DFT results

TcO3F (space group P21/c) by r2SCAN+rVV10 (remark: without LO-TO splitting) => highest zone-center phonon 1019 cm⁻¹
zinc manganese oxide ZnMn3O7 (space group #148) by r2SCAN => formation energy -1.94 eV per atom
Sc4Ag3Ga intermetallic (space group #123) by r2SCAN => absorption of a small sphere in water (400 to 700 nm) 23 μm²/μm³, absorption of a small sphere in water (700 to 1350 nm) 8.2 μm²/μm³
iron cobalt silicide Fe6CoSi (space group #123) by the RPA on formation and cohesion (on r2SCAN's orbitals) => cohesive energy by the RPA 4.33 eV per atom
Hf4RhPd3 intermetallic (space group #6) by r2SCAN (remark: metallic, and in good metals electrons carry most of the heat) => bulk over shear modulus 4.38, longitudinal sound speed 3.99 km/s, transverse sound speed 1.67 km/s, mean sound speed 1.89 km/s, Debye temperature 213 K, minimum lattice thermal conductivity 0.59 W/(m K)
ottemannite Sn2S3 (space group #62) by r2SCAN+rVV10 => formation energy -0.52 eV per atom; vs measured: formation enthalpy = -254 kJ/mol (at 298 K, by Knudsen effusion)
Mg4Zn3Ga4 (space group P2/m) by r2SCAN => resistivity times mean free path along worst axis 16.3 ×10⁻¹⁶ Ω m²
BaScCuSe3 (space group P21/m), (010) surface, 4.0 Å film by r2SCAN => calculated band gap 2.29 eV
lead bismuth copper oxide Pb2BiCu3O7 (space group #47), (101)-oriented surface by r2SCAN => surface energy 0.38 J/m²
a-Ta0.72Al0.28O2.22 by r2SCAN+rVV10 (remark: a learned potential made the glass; this method failed its lab check; its conductivities tend to be low) => Allen-Feldman thermal conductivity (100 K) 0.337 W/(m K), Allen-Feldman thermal conductivity (150 K) 0.455 W/(m K), Allen-Feldman thermal conductivity (200 K) 0.541 W/(m K), Allen-Feldman thermal conductivity (250 K) 0.605 W/(m K), Allen-Feldman thermal conductivity (400 K) 0.720 W/(m K), Allen-Feldman thermal conductivity (500 K) 0.760 W/(m K)
monolayer Sb2Te3 on RuO2(110) by r2SCAN+rVV10 (remark: the sheet didn't stay whole) => unrelaxed work of separation 0.586 J/m², spacing 2.02 Å, work function of the contact 5.49 eV, change of vacuum level on adding the sheet -0.713 eV
Zr2SSe3 (space group #31) by PET-MAD-S 1.6+D3(BJ) (machine-learned potential) => bulk modulus 36 GPa